Computed values

According to r2SCAN+rVV10, triclinic Sr₂Ca₃V₃O₁₃ in P1 has a volume of 13.9 Å³/atom. At the PET-OMAD-S (machine-learned potential) level, monoclinic HfTa₂C₂ in C2/m shows a volume of 13.4 Å³/atom. According to r2SCAN, monoclinic Hf₂Mo₃Si₄ in P2₁/c has a volume of 15.4 Å³/atom. According to r2SCAN, SrAg3Ge2 in C2/m has a volume of 21.2 Å³/atom. According to r2SCAN, monoclinic Cs₂HfCl₄Br₂ in C2/m (+1% (100) biaxial strain) has a volume of 33.6 Å³/atom. According to r2SCAN, orthorhombic Li₂RuTeO₆ in Pnn2 has a volume of 10.5 Å³/atom. According to r2SCAN, tetragonal ThMn₂Si₂ in I4/mmm has a volume of 17.6 Å³/atom. In the lab, it shows a volume of 16.70 Å³/atom (diffraction). According to r2SCAN, Pr2Ir3Al in P63/mmc has a volume of 18.9 Å³/atom.